When NiPSr (space group P63/mmc, #194) is calculated with DFT (r2SCAN), the calculated band gap is 0.00 eV.
When HN3U2 (space group C2/m, #12) is calculated with hybrid DFT (HSE06), the calculated band gap is 0.92 eV.
We ran DFT (LDA) on Ga4S4SeTe (space group C2/m) (at 3 GPa) and found that its calculated band gap is 0.00 eV.
When F2O3Rb8 (space group C2/m, #12) is calculated with hybrid DFT (HSE06), the calculated band gap is 1.91 eV.
We ran DFT (LDA) on BiTe2 (space group P-1, #2) and found that its calculated band gap is 0.00 eV.
When Ag4GeMg2Se8Sn (space group C2, #5) is calculated with hybrid DFT (HSE06), the calculated band gap is 1.45 eV.
We ran DFT (r2SCAN) on NbCoNiAl (space group F-43m) and found that its calculated band gap is 0.00 eV.
When KPb2RbSb2 (space group P3m1, #156) is calculated with hybrid DFT (HSE06), the calculated band gap is 0.64 eV.
When H2LuO2ScSe2 (space group Pm, #6) is calculated with DFT (r2SCAN), the calculated band gap is 1.94 eV.
We ran hybrid DFT (HSE06) on Ca4Po3Te (space group Pm-3m, #221) and found that its calculated band gap is 2.18 eV.
When Ca2IrSi2 (space group P4/mbm, #127) is calculated with DFT (r2SCAN), the calculated band gap is 0.00 eV.
When O12TeY6 (space group R-3, #148) is calculated with hybrid DFT (HSE06), the calculated band gap is 4.76 eV.
We ran DFT (r2SCAN) on Sc2SiS (space group R-3m) and found that its calculated band gap is 0.00 eV.
We ran hybrid DFT (HSE06) on BAs (space group R-3m) and found that its calculated band gap is 0.96 eV. Experimentally, BAs (cubic (zinc blende), F-43m) has a band gap of 1.82 eV (single crystal, 300 K, UV-visible absorption).
We ran DFT (r2SCAN) on L12 Rh3V (+1.5% uniaxial strain along [111]) and found that its calculated band gap is 0.00 eV.
We ran hybrid DFT (HSE06) on CrN2 (space group P-6m2, #187) and found that its calculated band gap is 0.52 eV.
When Hf6Re2WPt3 (space group Cmmm) is calculated with hybrid DFT (HSE06), the calculated band gap is 0.00 eV.
When Ba2PbSe (space group Cmcm, #63) is calculated with r2SCAN+rVV10, the calculated band gap is 0.00 eV.
When a (010) slab of Sc6SnZn5 (about 7 Å thick ({110} on the underlying cubic axes), with Lu for the outermost Sc) is calculated with hybrid DFT (HSE06), the calculated band gap is 0.00 eV.
When PtZn5 (space group P-62m) is calculated with DFT (r2SCAN), the calculated band gap is 0.00 eV.
We ran v2-sregTM on AsNi5Tl (space group P4/mmm, #123) and found that its calculated band gap is 0.00 eV.
When AlBa2BiO6 (space group Fm-3m, #225) is calculated with r2SCAN0, the calculated band gap is 2.53 eV.
When HgKSnTe4Tl (space group I222, #23) is calculated with hybrid DFT (HSE06), the calculated band gap is 1.36 eV.
When CoMnZn2 (space group P4/mmm, #123) is calculated with DFT (PBEsol), the calculated band gap is 0.00 eV.